According to r2SCAN, ScV₂ in No. 139 has an E_form of 0.1 eV/atom.

According to HSE06+D3(BJ), C6H5ClN2 in P-1 (remark: doubtful: the cell isn't fully relaxed) has an E_form of 0.0 eV/atom.

At the r2SCAN level, La₆Zn₂₃ in No. 225 shows an E_form of -0.3 eV/atom.

According to r2SCAN+U, V(PO4)F in P-1 has an E_form of -2.6 eV/atom.

According to r2SCAN, TiCo2Cu in P4/mmm has an E_form of -0.1 eV/atom.

According to r2SCAN, Sc5MgAl4 in P4/mmm has an E_form of -0.4 eV/atom.

At the r2SCAN+rVV10 level, PdZrTe₃ in No. 11 shows an E_form of -0.7 eV/atom.

At the RPA@r2SCAN level, Ca3SO6 in R-3 shows an E_form of -2.4 eV/atom.

According to HSE06, Ti₂VC₂Si in No. 187 has an E_form of -0.9 eV/atom.

At the r2SCAN level, Ag₄Sn in No. 87 shows an E_form of 0.0 eV/atom.

At the PBEsol level, ordered Li₃Sn₀.₅Ge₀.₅ in No. 123 shows an E_form of -0.4 eV/atom.

At the HSEsol level, Mg4Al6O12Te in I-43m shows an E_form of -2.9 eV/atom.

At the r2SCAN level, LiSr2Zn2GaN4 in Cm shows an E_form of -0.6 eV/atom.

According to r2SCAN+rVV10, Na₃Ce₂TiSe₆ in No. 12 has an E_form of -1.7 eV/atom.

According to PBEsol, MgZn₄Se₂Te₃ in No. 160 has an E_form of -0.6 eV/atom.

At the r2SCAN level, Hf3Ti3Sn in P63/m shows an E_form of -0.1 eV/atom.

At the rev-vdW-DF2 level, Sn2S2TeSe in Pmc21 shows an E_form of -0.3 eV/atom.

At the LDA level, NaAlP₂S₆ in No. 5 shows an E_form of -0.7 eV/atom.

At the r2SCAN+D4 level, In2Al5As4Sb3 in R3m (remark: doubtful: it includes the strain energy of another functional's geometry) shows an E_form of -0.4 eV/atom.

At the optB86b-vdW level, Pd₂Al in No. 12 (remark: doubtful: it includes the strain energy of another functional's geometry) shows an E_form of -0.8 eV/atom.

According to r2SCAN, Ta₂W₄Ti in No. 166 has an E_form of 0.0 eV/atom.

According to r2SCAN, PtAuZn₄ in No. 12 has an E_form of -0.3 eV/atom.

At the revPBE level, PdIn in No. 221 shows an E_form of -0.5 eV/atom. Measurements on PdIn (Pm-3m) find a formation enthalpy of -122.8 kJ/mol (powder, 320 K, liquid-tin solution calorimetry).

According to r2SCAN, CsK₄CuO₂Se in No. 123 has an E_form of -1.2 eV/atom.

At the PBEsol level, LaOsGe₃ in No. 107 shows an E_form of -0.6 eV/atom.

According to SCAN+rVV10, Ga₂Al₂AsBi₃ in No. 156 (remark: doubtful: it includes the strain energy of another functional's geometry) has an E_form of 0.0 eV/atom.

According to r2SCAN+rVV10, Rb₂N₂Se in No. 15 has an E_form of -0.8 eV/atom.

According to r2SCAN+U, orthorhombic DyFeO₃ has an E_form of -2.9 eV/atom. When DyFeO3 (Pnma) is measured, the formation enthalpy is -1379 kJ/mol, or -2.858 eV/atom (compiled experimental thermochemistry).

At the HSE06 level, Pb₄PSbBr₂ in No. 10 (remark: doubtful: it includes the strain energy of another functional's geometry) shows an E_form of -0.4 eV/atom.

According to r2SCAN+rVV10, NiAs-type CrTe has an E_form of -0.4 eV/atom.

According to r2SCAN, Ti₂CuGa₂ in No. 127 has an E_form of -0.4 eV/atom.

At the r2SCAN level, Mg₄NiGa₃ in No. 25 shows an E_form of -0.2 eV/atom.